Task: estimate the DFT (r2SCAN) result for cubic Sc2CdO4 in No. 227.
Answer: volume 13.0 Å³ per atom

Q: What does r2SCAN+rVV10 give for triclinic C11H12N2O3S in No. 2?
A: The volume is 9.2 Å³ per atom.

Task: estimate the r2SCAN+rVV10 result for orthorhombic Co2NbB4 in No. 71.
Answer: volume 8.3 Å³ per atom

Q: What does DFT (r2SCAN) give for Co3CuSb12 in R-3?
A: The volume is 23.9 Å³ per atom.

Q: What does DFT-PBEsol give for monoclinic Ga2AlAsO7 in No. 8?
A: The volume is 11.3 Å³ per atom.

Q: What does DFT-PBEsol give for Li7Zn2P in R3m?
A: The volume is 14.1 Å³ per atom.

Task: estimate the r2SCAN+D3(BJ)-ATM+SOC result for orthorhombic ordered InP0.8Sb0.2 in No. 44 (biaxially strained by -1.2% in the (100) plane).
Answer: volume 26.7 Å³ per atom

Q: What does DFT (r2SCAN) give for cubic Tc2TiPa in No. 225?
A: The volume is 17.4 Å³ per atom.

Task: estimate the rev-vdW-DF2 result for rhombohedral Al2ScCON in No. 166.
Answer: volume 11.2 Å³ per atom

Task: estimate the DFT (r2SCAN) result for monoclinic Ir2EuBa3O9 in No. 15.
Answer: volume 14.9 Å³ per atom

Task: estimate the r2SCAN0 result for Al2NP in R3m.
Answer: volume 14.8 Å³ per atom

Q: What does r2SCAN+rVV10 give for monoclinic Pd8Fe3 in No. 12?
A: The volume is 14.2 Å³ per atom.

Task: estimate the r2SCAN+SOC result for Mg2HfZr3In6 in I4mm (at 4.5 GPa).
Answer: volume 20.9 Å³ per atom

Q: What does DFT (r2SCAN) give for orthorhombic V2BaO6 in No. 60?
A: The volume is 13.4 Å³ per atom.

In experiments on CrBaF6 (R-3m), the volume is 13.83 Å³/atom (diffraction).
Task: estimate the optPBE-vdW result for cubic CrBaF6 in No. 225 (++− spin pattern).
Answer: volume 21.9 Å³ per atom

Q: What does r2SCAN+rVV10 give for orthorhombic Li2CsP in No. 59?
A: The volume is 24.6 Å³ per atom.

Task: estimate the DFT (LDA) result for trigonal WTaHf2S8 in No. 156.
Answer: volume 18.8 Å³ per atom

Task: estimate the DFT (r2SCAN) result for monoclinic CoMgLa2 in No. 12.
Answer: volume 27.9 Å³ per atom

Task: estimate the r2SCAN+rVV10 result for triclinic YPSe3S in No. 2.
Answer: volume 26.1 Å³ per atom

Q: What does DFT (r2SCAN) give for In4SnSe8 in R3m (+1.5% uniaxial strain along [1-100])?
A: The volume is 27.5 Å³ per atom.

Q: What does DFT (r2SCAN) give for orthorhombic ZnIr3B2 in No. 51?
A: The volume is 11.8 Å³ per atom.

Task: estimate the r2SCAN+rVV10 result for rhombohedral NbAsS5 in No. 160.
Answer: volume 20.4 Å³ per atom

Q: What does HISS+SOC give for rhombohedral ordered ZnS0.25Se0.5Te0.25 in No. 160?
A: The volume is 23.3 Å³ per atom.

Q: What does DFT (r2SCAN) give for tetragonal Co8VNbLu2 in No. 115 (1:1 superlattice) (remark: doubtful)?
A: The volume is 13.8 Å³ per atom.